Task: estimate the r2SCAN+rVV10 shifted to the HSE06 gap result for SrCaPb2Cl8 [P2/m].
Answer: photon energy at which the direct absorption coefficient reaches 1 μm⁻¹ 5.00 eV, calculated E_onset − Eg 0.50 eV, photon energy at which the direct absorption coefficient reaches 10 μm⁻¹ 5.46 eV, optical absorption coefficient for vertical transitions at a wavelength of 589 nm 0.00 per μm and ideal PCE at 0.5 μm absorber thickness (direct transitions only) 0.0 %

Task: estimate the r2SCAN with HSE06 band edges result for hafnium on top of AlGaN2 (000-1) (remark: this method failed its lab check).
Answer: electron injection barrier 0.13 eV and hole injection barrier 4.05 eV

Q: What does r2SCAN give for TiTaPdAu [P4mm]?
A: The Drude plasma frequency is 4.30 eV, the root mean square (RMS) electron velocity on the Fermi surface is 5.26 ×10⁵ m/s, the interconnect figure of merit ρλ is 14.3 ×10⁻¹⁶ Ω m², the ωp,min is 3.21 eV, the maximum plasma frequency is 4.76 eV and the resistivity–mean free path product along the best axis is 11.6 ×10⁻¹⁶ Ω m².

Q: What does r2SCAN give for HgMg3O4 [P-4m2]?
A: The effective mass of electrons is 0.34 mₑ.

Task: estimate the r2SCAN result for La2Cu2Ga3 [C2/m].
Answer: principal EFG component Vzz at the La site 6.47 ×10²¹ V/m², asymmetry parameter η of the La EFG tensor 0.58, unsigned quadrupole coupling constant (QCC) of La 32.2 MHz, maximum lanthanum nuclear quadrupole resonance (NQR) frequency 6.66 MHz, principal EFG component Vzz at the Cu site -1.51 ×10²¹ V/m² and asymmetry parameter η of the Cu EFG tensor 0.30

Q: What does r2SCAN with HSE06 band edges give for As-site C in Ti2Rh2SbAs [Pm] (site 1a at 0.25 0 0.24) (remark: further charges may be stable)?
A: The zero-phonon transition energy for electron capture by the q = 0 defect is 1.28 eV, the relaxation energy E_rel (electron capture, initial charge 0) is 0.38 eV, the avg. phonon energy (e⁻ capture at q = 0) is 22 meV, the lower limit of the Huang-Rhys parameter for electron capture at q = 0 is 17.7, the configuration-coordinate crossing-point barrier for electron capture by the 0 charge state is 0.53 eV and the emission peak energy for radiative electron capture in charge state 0 is 0.90 eV.

Q: What does PBEsol give for interstitial N in Nb3B2 [P4/mbm]?
A: The excess volume of the cell with one added N atom over the pristine cell is 7.8 Å³ and the net cell magnetic moment change ΔM for one added N atom is 0.00 μB.

Task: estimate the r2SCAN result for Y4Pd2Cu [R-3m].
Answer: color coordinate L* 74, a* 4, b* (CIELAB color) 13 and C*ab 14

Task: estimate the r2SCAN+U result for BaErFe4O7 [C2].
Answer: energy offset ΔE to the next same-spin valence band 0.09 eV

When TeO3 (VF3-type rhombohedral (phase I, beta-TeO3), R-3c) is measured, the band gap is 3.25 eV (powder).
Q: What does GW (G0W0 from r2SCAN) give for TeO3 [Pnna]?
A: The calculated minimum direct band gap is 4.00 eV, the quasiparticle renormalization factor Z at the VBM is 0.76, the spectral weight of the quasiparticle peak at the CBM is 0.81, the calculated band gap with SOC is 4.01 eV and the calculated spin-orbit-corrected direct band-gap energy is 4.01 eV.

As measured, GaN (P63mc) has a formation enthalpy of -37.7 kcal/mol (N2 equilibrium pressure).
Q: What does HSE06 give for β-GaN?
A: The formation energy per atom is -0.55 eV/atom.

Task: estimate the SCAN result for TaTiMoRh [P4mm].
Answer: formation energy per atom -0.51 eV/atom

Task: estimate the r2SCAN result for La6BO6N3(100) [Cmcm] (La6BO6N3 termination above La6BO6N3, from the bulk band edges).
Answer: surface ionization energy 3.15 eV

Q: What does HSE06 give for S-site Se in Bi3In4S10 [P-1] (site 2i at 0.37 0.52 0.9)?
A: The (2+/0) thermodynamic transition level above the valence band edge is 0.64 eV and the (2+/0) thermodynamic transition level below the conduction band edge is 0.94 eV.

Q: What does r2SCAN give for rock-salt ScS [Fm-3m]?
A: The spread of the SC gap Δ(k) over the FS (r2SCAN, incl. any SOC correction) is 54 %, the defect-free London length λL calculated with r2SCAN, including the spin-orbit correction if any is 40 nm, the ξ_clean (r²SCAN, incl. spin-orbit coupling correction, if any) is 62 nm, the λ⟨ω²⟩ (r2SCAN, with any SOC correction) is 327 meV² and the r2SCAN logarithmically averaged phonon energy ħω_log, with the spin-orbit coupling correction if any is 16.0 meV.

Task: estimate the r2SCAN result for La2Rh4AlSi3 [P-4m2].
Answer: principal EFG component Vzz at the La site 5.34 ×10²¹ V/m², asymmetry parameter η of the La EFG tensor 0.41, unsigned quadrupole coupling constant (QCC) of La 26.6 MHz, maximum lanthanum nuclear quadrupole resonance (NQR) frequency 5.60 MHz, principal EFG component Vzz at the Al site -0.74 ×10²¹ V/m² and asymmetry parameter η of the Al EFG tensor 0.00

Task: estimate the r2SCAN result for FrRbK2OBr2 [I4mm] (on the lattice of FrRbK2OI2) (remark: without LO-TO splitting).
Answer: ω_max(Γ) 280 cm-1

Task: estimate the r2SCAN+rVV10 result for C4H5N3I2 [P-1].
Answer: shear modulus 5.8 GPa, E-modulus 15.1 GPa, Poisson ratio (ν) 0.29, theoretical density 2.99 g/cc, bulk modulus 10.5 GPa and universal elastic anisotropy index 6.7

Task: estimate the r2SCAN with HSE06 band edges result for pentatitanium trisilicide on top of InGaP2 (001) (remark: this method failed a lab check: a barrier's change between two contacts on one III–V crystal; this method failed a lab check: a barrier's change between two nitrides or other such compounds on Si or Ge).
Answer: electron injection barrier 0.84 eV and hole injection barrier 0.89 eV

Task: estimate the r2SCAN+rVV10 result for BaCaMgBi2 [Cmc2_1].
Answer: band-gap shift per unit pressure -84.7 meV/GPa, calculated dE_g/d ln V 2.83 eV, calculated volume deformation potential of the minimum direct band gap 2.49 eV and bulk modulus 33.4 GPa

Q: What does r2SCAN give for AgMnOTe [P4/nmm]?
A: The color coordinate L* is 51, the a* is -1, the b* (CIELAB color) is -16 and the C*ab is 16.

Q: What does r2SCAN+rVV10 give for C8H12Cd2O11 [P-1]?
A: The bulk modulus is 36 GPa.

Task: estimate the r2SCAN+U result for NiScF6 [R-3] (at 300 K).
Answer: size of cubic forces relative to harmonic forces in per cent for classical thermal motion 20, percentage share of four-phonon interactions in the scattering of heat-conducting phonons 13 and percentage of lattice thermal conductivity from wave-like tunnelling 9

Q: What does r2SCAN give for the (01-11) surface of Pt2Ga3 [P-3m1] (ending in Ga over Pt)?
A: The outward shift δz of outer Ga atoms with respect to mid-slab is -0.37 Å.

Task: estimate the r2SCAN result for Nb2Mn2FeAl [Cmcm].
Answer: average DOS within approximately ±0.4 eV of the Fermi level 0.770 states/eV per atom, spin polarisation of the electronic states near the Fermi level 28.30 % and largest on-site spin moment 1.787 μB

Q: What does HSE06 give for CsLuSe2 [P6_3/mmc]?
A: The calculated VBM–CBM gap is 2.64 eV.

Q: What does HSE06 + spin-orbit coupling give for BaAg2SnTeS3 [P1]?
A: The intrinsic Seebeck coefficient at 900 K with DOS scattering is -46 μV K⁻¹.

Task: estimate the r2SCAN result for Sc3Ni7Al2 [R-3m].
Answer: electron occupation of the 3d subshell per scandium atom 1.9, occupied Sc 3d band center relative to the Fermi level -2.25 eV, electron occupation of the 3d subshell per nickel atom 8.9, occupied Ni 3d band center relative to the Fermi level -2.15 eV, electron occupation of the 3p subshell per aluminum atom 2.5 and occupied Al 3p band center relative to the Fermi level -3.82 eV

Task: estimate the r2SCAN+rVV10 result for CoSc7Br12 [R-3].
Answer: theoretical density 4.22 g/cc, energy above the lowest-energy combination of other phases -12 meV per atom and E_coh 4.28 eV/atom

Task: estimate the r2SCAN result for Li2SrHfF8 [I-4].
Answer: effective mass of electrons 34.00 mₑ

Task: estimate the r2SCAN + spin-orbit coupling result for valence-band holes in SrGe(PO4)2 [C2/c].
Answer: Seebeck coefficient (1e+18 cm⁻³ doping, 300 K) 634 μV K⁻¹, Seebeck coefficient (1e+19 cm⁻³ doping, 300 K) 437 μV K⁻¹, Seebeck coefficient (1e+20 cm⁻³ doping, 300 K) 247 μV K⁻¹ and Seebeck coefficient (1e+21 cm⁻³ doping, 300 K) 104 μV K⁻¹

Task: estimate the r2SCAN+rVV10 result for KGa2Cl7 [Pna2_1].
Answer: barycentre of the filled part of the Cl 3p band referenced to the valence band edge Ev -1.25 eV